First-principles data

ThAsS (No. 129) was studied in r2SCAN+rVV10, where its ratio of the second-greatest to the greatest of the three principal plasma energies equals 1, its share of sunlight that a flat surface absorbs equals 49 %, its transmittance of daylight through a film 10 nm thick equals 61 %, its plasmonic quality −ε1/ε2 at 633 nm equals 0.00, its reflectance at 633 nm equals 44 % and its contrast of the reflectance between polarisations at 633 nm equals 19 points.
In the lab, NbS3 (P-1) shows a band gap of 1.0 eV (photoconduction edge). Within HSE06, with r2SCAN's spin-orbit correction, triclinic niobium trisulfide is found to have a theoretical band gap in the cell of 1.09 eV.
La$_{2}$Au$_{15}$Sn$_{2}$ (No. 166) was studied in DFT (r2SCAN), where its unscreened plasma energy of free electrons equals 3.81 eV, its least unscreened plasma energy over polarisations equals 3.24 eV, its plasmonic quality −ε1/ε2 at 633 nm equals 0.44, its sunlight absorbed by an opaque piece equals 35 %, its daylight through a 10 nm film equals 32 % and its width of hyperbolic range equals 0.00 eV.
Within hybrid DFT (HSE06), Ba₂Cu₂US₅ (C2/m) is found to have a theoretical least direct gap of 1.82 eV.
Within hybrid DFT (HSE06), N$_\text{O}$ in Y$_{4}$Ga$_{2}$O$_{9}$ (No. 14) (Wyckoff position 4e at (0.32, 0.73, 0.39)) is found to have a transition level above valence band (+3/+2) of 1.05 eV, a transition level below conduction band (+3/+2) of 4.28 eV, a transition level above valence band (0/-1) of 2.19 eV and a transition level below conduction band (0/-1) of 3.15 eV.
V$_\text{La}$ in La$_{2}$ZnTiO$_{6}$ (lanthanum zinc titanate) (No. 14) was studied in r2SCAN with HSE06 band edges (remark: further charges may be stable), where its zero phonon line (electron capture at charge +1) equals 3.61 eV and its relaxation energy (electron capture at charge +1) equals 3.25 eV.
Within r2SCAN+rVV10, tetragonal MgAs$_{4}$(103) on monoclinic Y$_{2}$MoO$_{6}$(100), lattice match 2 is found to have a work of separation of 0.883 J/m², a shortest distance across of 1.82 Å and an interface dipole of 0.383 eV.
Pb$_{3}$Zr$_{2}$TiO$_{9}$ (No. 8) was studied in DFT (r2SCAN) (remark: signs depend on the cell's orientation), where its Pockels coefficient (r53) equals 10.6 pm/V, its Pockels coefficient (r11) equals 10.0 pm/V, its Pockels coefficient (r33) equals -8.08 pm/V, its Pockels coefficient (r23) equals -5.60 pm/V, its Pockels coefficient (r42) equals -5.02 pm/V and its Pockels coefficient (r31) equals 4.03 pm/V.
Within DFT (r2SCAN), Ca$_{2}$NiSn$_{8}$ (No. 123) is found to have a resistivity times mean free path along worst axis of 18.8 ×10⁻¹⁶ Ω m².
Mg2Zn2Al (P4/mbm) was studied in DFT (r2SCAN), where its elastic constant (C11) equals 118 GPa, its elastic constant (C12) equals 45.3 GPa, its elastic constant (C13) equals 37.5 GPa, its elastic constant (C33) equals 88.5 GPa, its elastic constant (C44) equals 28.9 GPa and its elastic constant (C66) equals 29.7 GPa.
Hg$_{4}$ZnSe$_{4}$Te (No. 44) (+1% (001) biaxial strain) was studied in GAM, where its volume equals 33 Å³/atom.
Within r2SCAN+rVV10, cubic HfN(100) on tetragonal Ba$_{2}$ZrO$_{4}$(001) is found to have a shortest distance across of 2.01 Å and an interface dipole of 1.81 eV.